DFT results

| Crystal | Space group | System | Functional | Remark | Result | expt. |
|---|---|---|---|---|---|---|
| hexagonal Sc₃Zr(0001) surface | P6₃/mmc | slab thickness = 10.1 Å | TM | doubtful: it includes the strain energy of another functional's geometry | surface energy γ 1.60 J/m² | - |
| Cs2InNpBr6 | Pmmn | - | r2SCAN+U | - | In quadrupolar coupling constant CQ (absolute value) 28.0 MHz; highest zero-field quadrupole resonance frequency of the In nuclei 4.49 MHz | - |
| hexagonal TiMn₆Sn₆ | P6/mmm | - | r²SCAN | - | minimum Mn–Sn interatomic distance 2.75 Å; minimum Ti–Sn interatomic distance 2.92 Å | - |
| monoclinic Ce₂ScI₆ | C2/m | - | r2SCAN+rVV10 | - | exfoliation energy (E_exf) 12.2 meV Å⁻²; per-atom exfoliation energy 63 meV/atom; monolayer ionization energy 3.89 eV | - |
| cubic Tl₃NbSe₄ | I4̄3m | - | HSE06 | - | E_f -0.68 eV per atom | - |
| monoclinic Cs₅Cu₂In₂ReSe₁₀ | C2/c | neutral copper vacancy, in the copper-rich limit | r2SCAN+rVV10 | - | formation enthalpy 1.19 eV | - |
| orthorhombic GdBe₂B₄O₈(BO₃) | Pna2₁ | - | r²SCAN | - | average volume per atom 9.9 Å^3/atom | volume = 9.86 Å³/atom (293 K, diffraction) |
| monoclinic RhBr₃ | C2/m | at 2 GPa | r2SCAN+D3(BJ) | without LO-TO splitting | ω_max(Γ) 262 cm-1 | - |